Q: What unit cell volume has been measured for CsZnPO4 (Pnma, Z = 4, diffraction)?
A: 473.9 Å³, or 16.92 Å³ per atom.

Task: give the experimental result for HgSe (tiemannite, F-43m, 8 atoms per cell, synthetic, X-ray diffraction).
Answer: unit cell volume 225.3 Å³, or 28.16 Å³ per atom